Q: What does r2SCAN+rVV10 give for amorphous 66.7Ta2O5–33.3HfO2 (mol%) (remark: a learned potential made the glass)?
A: The Cahill-Pohl minimum thermal conductivity at 300 K is 0.77 W/(m·K), the high-temperature limit of the Cahill-Pohl minimum thermal conductivity is 0.83 W/(m·K), the longitudinal acoustic (LA) sound velocity v_LA is 4.06 km s⁻¹ and the transverse speed of sound is 2.22 km s⁻¹.

Task: estimate the DFT-r2SCAN result for BaPdRuO6 (P312) (remark: has imaginary modes).
Answer: most negative phonon frequency -117 1/cm

Task: estimate the DFT-r2SCAN result for TiNi3Al2 (P4/mmm).
Answer: CIELAB lightness L* 70, a* value -4, b* value -3 and chroma C* 5

Task: estimate the DFT-r2SCAN result for Sm3ReO7 (Amm2).
Answer: elastic constant C44 77.1 GPa, elastic constant C55 55.5 GPa and elastic constant C66 86.0 GPa

Q: What does r2SCAN shifted to the HSE06 gap give for Li8ZrO6 (R-3)?
A: The refractive index n (λ → ∞) is 1.75, the high-frequency dielectric constant ε_∞ is 3.08, the refractive index at 589 nm is 1.78, the static electronic birefringence is 0.030, the birefringence at 589 nm is 0.032 and the ν_d is 47.

Q: What does DFT-r2SCAN give for La2Ir3PdGa4 (P-4m2)?
A: The Re ε_r at 633 nm wavelength is 0.54 and the ε_2 at 633 nm is 16.

When BeO (P63mc) is measured, the volume is 6.90 Å³/atom (diffraction).
Q: What does DFT-r2SCAN give for BeO (F-43m)?
A: The V/N is 6.9 Å³/atom.

Task: estimate the DFT-PBEsol result for NaSrSeCl (R3m) (remark: doubtful).
Answer: hole effective mass m_h* harmonically averaged over directions 1.016 m0

Task: estimate the DFT-r2SCAN result for Sc4Hf2Zr (Immm).
Answer: site-resolved magnetic moment (Hf) -0.05 Bohr magnetons

Q: What does HISS+SOC give for Ca2Pt3Sb (R-3m)?
A: The computed VBM–CBM gap is 0.00 eV.

Task: estimate the DFT-r2SCAN result for La3Ag3Zn (C2/m).
Answer: product of resistivity and electron mean free path along the least favourable axis 31.4 ×10⁻¹⁶ Ω m² and spin polarisation of the current -5 %

Task: estimate the DFT-r2SCAN result for TaZn2 (P63/mmc).
Answer: G 105 GPa, elastic modulus 260 GPa, Poisson ratio 0.24, crystallographic density D_x 11.9 g/cm³, hydrostatic bulk modulus 168 GPa and A_U 0.01